Tantalum
First ionization energy: 7.55 eV

Radon
First ionization energy: 10.75 eV

Bromine
First ionization energy: 11.81 eV

Dysprosium
First ionization energy: 5.94 eV

Cf
First ionization energy: 6.28 eV

Calcium
First ionization energy: 6.11 eV